Simulation summary

HSE06 hybrid DFT gives tetragonal La2CoO4 [I4/mmm] a theoretical band gap of 2.21 eV. r2SCAN meta-GGA gives HfZr [Pmma, #51] a theoretical band gap of 0.00 eV. DFT (PBEsol) gives CaF2 [Fm-3m] (+2% uniaxial strain along [110], other dimensions held) a theoretical band gap of 7.09 eV. Experiment gives unstrained CaF2 (fluorite, Fm-3m) a band gap of 12.2 eV (low temperature). HSE06 hybrid DFT predicts that AlBN2 [Pmn21] (+2% biaxial strain in the (100) plane) has a theoretical band gap of 5.36 eV. M06 gives As$_{2}$Ba$_{2}$Sr [P-3m1, #164] ((0001) biaxial strain, ε = -1.5%) a theoretical band gap of 1.78 eV. r2SCAN meta-GGA gives sodium metasilicate [Cmc2$_{1}$, #36] a theoretical band gap of 4.64 eV. HSE06 hybrid DFT predicts that a random solid solution of CaSr$_{3}$IrO$_{6}$ [R-3c, #167] has a theoretical band gap of 1.37 eV. HSE06 hybrid DFT predicts that double perovskite O$_{6}$Sr$_{2}$TeZn [I4/m, #87] has a theoretical band gap of 3.46 eV. Experiment gives O6Sr2TeZn (C2/m) a band gap of 4.14 eV (powder, 298 K, diffuse reflectance).